seligmannite CuPbAsS₃ by revTPSS -> volume 22.2 Å³/atom [experimental value: volume = 22.44 Å³/atom (diffraction)]
Ge₃Bi₂Te₆ (R3m), +0.75% axial strain in the [112̄0] direction by r²SCAN+rVV10 -> volume 30.6 Å³/atom [experimental value: unstrained Ge3Bi2Te6 (R3m): volume = 28.37 Å³/atom (diffraction)]
Cu3Au-type Ni₃Pt, ε_biax = -1% in the (111) plane by TM -> volume 11.6 Å³/atom
CuAg₅ (P3̄m1) by r²SCAN+SOC -> volume 16.4 Å³/atom
V₂CO (P4/mmm) by r²SCAN+rVV10 (remark: not the ground state; doubtful) -> volume 9.4 Å³/atom
SrWO4 (P2/c), -1.5% uniaxial strain along [001] by MACE-MPA-0+D3(BJ) (machine-learned potential) -> volume 14.3 Å³/atom
LuInAl2O6 (P4/mmm) by DFT-r2SCAN -> volume 9.8 Å³/atom
CdZn5S6 (R3) by PET-OMat-S+D3(BJ) (machine-learned potential) -> volume 20.3 Å³/atom
Ni₃IrTi₄ (R3̄m), ε_biax = +0.8% in the (0001) plane by SOGGA -> volume 13.5 Å³/atom
Cs2NaGdCl6 (Fm-3m) by r²SCAN+rVV10 -> volume 30.6 Å³/atom
La2SbTe (Cmme) by vdW-DF3-opt2 -> volume 33.9 Å³/atom
CrB-type VB, -4.5% axial strain in the [010] direction by DFT-r2SCAN -> volume 8.7 Å³/atom [experimental value: unstrained VB (Cmcm): volume = 9.43 Å³/atom (diffraction)]